First-principles data

r2SCAN with HSE06 band edges predicts that a magnesium antisite on the zinc site in MgZn2Se3 (Cc) (Wyckoff site 4a, (x, y, z) = (0.0, 0.25, 0.5), atomic chemical potentials minimizing the defect formation energy) has a formation energy at the VBM for charge state 0 of 0.03 eV.
r²SCAN gives Zn2Al2S5 (P2_1) a refractive index with the optical electric field at polar angle 31° from the z-axis and azimuthal angle 180° from the x-axis of 2.192, a refractive index with the optical electric field at polar angle 59° from the z-axis and azimuthal angle 0° from the x-axis of 2.194 and a n (E ∥ b) of 2.212.
r²SCAN gives Y2Nb4In3C3 (C2/c) a normalized first moment of the occupied In 5p projected density of states about E_F of -3.03 eV, an electron occupation of the 2p subshell per carbon atom of 3.2 and a normalized first moment of the occupied C 2p projected density of states about E_F of -3.89 eV.
r²SCAN gives Ta4Co2N (Fd-3m) a Co spin moment magnitude (with SOC) of 1.33 Bohr magnetons and a total spin moment (SOC included) of 2.98 μB per formula unit.
r²SCAN predicts that an isolated Mg solute atom in Y3Cu4Ge4 (Immm) (remark: it replaces Cu; with a chemical potential of -0.33 eV for the replaced atom) has a solution energy relative to the elemental solute of -0.09 eV.
PBEsol gives Ti3Ir2Pt (P4/mmm) (+1.2% isotropic strain within the (001) plane) a lowest zone-center optical phonon frequency (negative if imaginary) of 63.36 cm⁻¹.
r²SCAN gives Ge(SO3)2 (P2_1/c) an electron effective mass for density of states calculations of 0.65 m₀, an effective density of states at the conduction band edge at room temperature of 1.3e+19 cm^-3, an energy offset of the second conduction band from the first of 1.72 eV, an effective hole mass of 9.2 m₀, a m*_DOS,h of 18 m₀ and a valence band effective density of states N_v at room temperature of 1.9e+21 cm^-3.
r²SCAN predicts that the (01-13) face of Nd3ON2 (P-3m1) has a surface formation energy of 1.12 J m⁻².
r²SCAN predicts that Mg2Ag5Ga4 (P-1) has a mean Bader atomic volume of magnesium of 6.7 Å3, a mean Bader atomic volume of silver of 21.1 Å3 and a mean Bader atomic volume of gallium of 19.2 Å3.
r²SCAN predicts that CsK2OsO4 (I-4m2) has a hull distance of 35 meV/atom, a cohesion energy of 4.23 eV/atom, a D_calc of 4.85 g cm⁻³ and an E_form (SOC) of -1.496 eV/atom.
HSE06 gives Cu3Au-type Pt3In (+1.5% strain applied along the [111] axis) a mean atomic volume of 16.2 A^3/atom. Measurements on unstrained Pt3In (Pm-3m) find a volume of 15.86 Å³/atom (diffraction).
r²SCAN gives ScPdAg2 (F-43m) a Drude plasma energy ħΩ_p of 6.29 eV, a Fermi velocity v_F (rms) of 7.39 ×10⁵ m/s and a ρλ of 9.30 ×10⁻¹⁶ Ω m².